Computed values

barium manganese germanide (Ba$_{2}$Mn$_{5}$Ge$_{4}$) (space group C2/m, no. 12) / DFT-r2SCAN / volume: 22.6 Å3/atom
lanthanum rhodium tin germanide (La$_{3}$RhSn$_{3}$Ge$_{2}$) (space group P$\bar{6}$2m, no. 189) / DFT-r2SCAN / volume: 25.2 Å3/atom
Tl$_{2}$HgSiSe$_{4}$ (space group I$\bar{4}$2m, no. 121), at a pressure of 0.5 GPa / DFT-HSE06 / volume: 27.5 Å3/atom
rubidium gold silicide (RbAu$_{3}$Si) (space group R3m, no. 160), under biaxial strain of +1.5% in the (11$\bar{2}$0) plane / optB88-vdW / volume: 24.1 Å3/atom
Li2WO3(TeO3) (space group P21/c) / r²SCAN+D4 / volume: 12.0 Å3/atom; vs expt.: volume = 12.21 Å³/atom (293 K, diffraction)
NiAl$_{2}$GeO$_{6}$ (space group R3, no. 146) / r²SCAN+U / volume: 9.0 Å3/atom
silver gallium tin selenide (Ag$_{2}$GaSnSe$_{4}$) (space group I$\bar{4}$, no. 82) / r²SCAN+rVV10 / volume: 27.0 Å3/atom
cerium palladium arsenide (CePdAs) (space group P6$_{3}$/mmc, no. 194) / PET-OMat-S (machine-learned potential) / volume: 21.5 Å3/atom